Computed values

| Compound | Symmetry | Case | Functional | Remark | Result | lab value |
|---|---|---|---|---|---|---|
| Fm-3m ScAs(100) on Cmcm BaCu4S3(010) | - | - | r²SCAN+rVV10 with HSE06 band edges | this method failed a lab check: a barrier's change between two metals on one substrate | electron barrier 0.0800 eV; hole barrier 0.786 eV | - |
| Ag12ZnSn3 | P4/mmm | - | r2SCAN | - | states at the Fermi level 0.30 per eV per atom | - |
| tetragonal Sc2FeAl8 | P4/mmm | - | r²SCAN with spin–orbit coupling | - | magnetic anisotropy constant -0.054 MJ/m³; magnetic anisotropy energy -0.061 meV per magnetic atom | - |
| tetragonal Ag2Au2SnSb | P4mm | - | LDA | - | density of states within about 0.4 eV of the Fermi level 0.329 states/eV per atom | - |
| monoclinic PbTiAs2O8 | C2/m | +3% (010) biaxial strain | HSE06 | - | lattice constant a 8.617 Å; lattice constant b 5.387 Å; lattice constant c 7.725 Å; density 4.939 g/cm³; mean distance to the nearest neighbour 1.780 Å; shortest distance from O to its first shell of neighbours 1.662 Å | - |
| monoclinic Sr4Cu2O7 | P2_1/c | - | r2SCAN | - | hole mass (along b) 1.0 m_e; hole mass (at 10° from c) 1.9 m_e; hole mass (at 10° from the normal to the bc plane) 12 m_e | - |
| Ba2TiO4(10-1) on RbErO2(10-14) | - | - | r²SCAN+rVV10 | - | work of separation 0.90 J/m²; shortest distance across 2.29 Å; interface dipole 0.08 eV | - |
| tetragonal Zr8Ir | I4/mmm | - | r2SCAN | - | volume 21.6 Å³ per atom | - |
| KRbLaYTe4 | P2/m | +1.6% biaxial strain in the (001) plane | DD-RSH-CAM | - | calculated band gap 2.63 eV | - |
| Cs2SO4 | Pnma | O vacancy, site 4c at 0.44 0.25 0.59 | HSE06 | further charges may be stable; From another starting structure this defect rearranged the whole cell, so a lower form exists, its energies are upper limits, and its levels may be wrong | transition level above valence band (+1/0) 1.87 eV; transition level below conduction band (+1/0) 5.15 eV | - |
| YHfNbO6 | P-31c | - | vdW-DF3-opt1 | - | bulk modulus 159 GPa | - |
| Ti2NiAu | P4mm | (110) surface, 6.7 Å film | BEEF-vdW | - | work function 4.48 eV | - |
| tetragonal SrCrC | P4/nmm | - | r²SCAN+rVV10 | - | formation energy 0.03 eV per atom | - |
| LiSr2Fe2N3 | C2/c | - | r2SCAN | - | energy above hull 0.0 meV/atom; cohesive energy 4.31 eV/atom; density 4.56 g/cm³ | - |
| monoclinic ordered CdS0.75Se0.25 | Pm | - | HSE06 | - | calculated band gap 1.92 eV | - |
| Fm-3m RbI(110) on R-3m RbHoSe2(10-14) | - | - | r²SCAN+rVV10 | - | work of separation 0.271 J/m²; shortest distance across 3.27 Å; interface dipole -0.100 eV | - |
| tetragonal CaCo2SiP | I4mm | - | rSCAN | - | formation energy -0.73 eV per atom | - |
| triclinic NaLi2IrCl8 | P-1 | - | r²SCAN+rVV10 shifted to the HSE06 gap | - | calculated onset above band gap 0.00 eV; onset of direct absorption at 10 per μm 0.63 eV; direct absorption at 589 nm 11 per μm; efficiency of an ideal solar cell 0.5 μm thick by direct absorption 19.3 % | - |
| Na3Sc2PuSe6 | C2/m | - | r2SCAN | - | mean Bader charge (Na) 0.86 e; mean Bader charge (Sc) 1.82 e; mean Bader charge (Pu) 1.73 e; mean Bader charge (Se) -1.33 e | - |
| orthorhombic C5H4CuN3O | Pnma | - | HSE06 | - | calculated least direct gap 2.19 eV; calculated band gap with spin-orbit coupling 2.12 eV | - |
| orthorhombic CuCoPdO4 | Imma | - | r²SCAN+U shifted to the HSE06 gap | - | refractive index at 589 nm (along a) 3.39; refractive index at 589 nm (along b) 3.99; refractive index at 589 nm (along c) 4.03 | - |
| monoclinic Sr(XeF2)3(PF6)2 | C2/m | - | r²SCAN+rVV10 | - | nearest neighbours (P–F) 1.59 Å; nearest neighbours (Xe–F) 1.99 Å; nearest neighbours (Sr–F) 2.46 Å | - |
| MgAs4(101) deposited on TiO2(100) (P4_2/mnm) | - | - | r²SCAN+rVV10 with HSE06 band edges | - | valence offset (film less substrate) 2.42 eV; conduction offset (film less substrate) 0.443 eV | - |
| orthorhombic VRu2Zn | Immm | - | r2SCAN | - | bulk modulus 250 GPa | - |
| triclinic K2MnInCl6 | P-1 | - | r²SCAN+U+rVV10 | - | nearest neighbours (Mn–Cl) 2.39 Å; nearest neighbours (In–Cl) 2.48 Å; nearest neighbours (K–Cl) 3.08 Å | - |
| cubic Ca3Ir4Ge4 | I-43m | - | PBEsol with spin–orbit coupling | - | electron phonon coupling lambda 0.68; three lowest branches share of lambda 22 %; superconducting temperature 3.1 K; superconducting temperature anisotropic 3.6 K; superconducting temperature by McMillan's formula 3.6 K; superconducting temperature by Allen and Dynes formula 3.7 K | superconducting temperature = 1.8 K (roughly, from the heat capacity, on a polycrystal) |
| tetragonal copper(II) gallate | I4_1/amd | - | r2SCAN | - | mean electron effective mass 3.30 electron masses | - |
| hexagonal SnAsSe3 | P6_3mc | - | r²SCAN+rVV10 | - | formation energy -0.23 eV per atom | - |
| hexagonal ThCu2In | P6_3/mmc | - | r2SCAN | - | unscreened plasma energy of free electrons 3.44 eV; least unscreened plasma energy over polarisations 3.34 eV; lowest plasmon 13.34 eV; plasmonic quality −ε1/ε2 at 633 nm 0.40; sunlight absorbed by an opaque piece 42 %; daylight through a 10 nm film 27 % | - |
| rhombohedral stannic sulfide | R-3m | niobium substitutional on tin, on the 6c site with fractional coordinates (0, 0, 0.44) | r²SCAN+rVV10 with HSE06 band edges | - | emission width at 300 K (hole capture at charge 0) 0.31 eV | - |
| monoclinic LiSrPrTeO6 | Cm | - | the study of doping limits (r²SCAN, against HSE06's band edges) | - | n-type doping limit below the conduction-band bottom 2.60 eV; p-type doping limit above the valence-band top 2.10 eV | - |
| monoclinic Ag3(AsO4)2 | P2_1/c | - | r²SCAN shifted to the HSE06 gap | - | refractive index at long wavelengths 2.56; electronic permittivity 6.57; refractive index at 589 nm 3.65; birefringence at long wavelengths 0.400; birefringence at 589 nm 0.596; onset of direct absorption at 1 per μm 1.82 eV | - |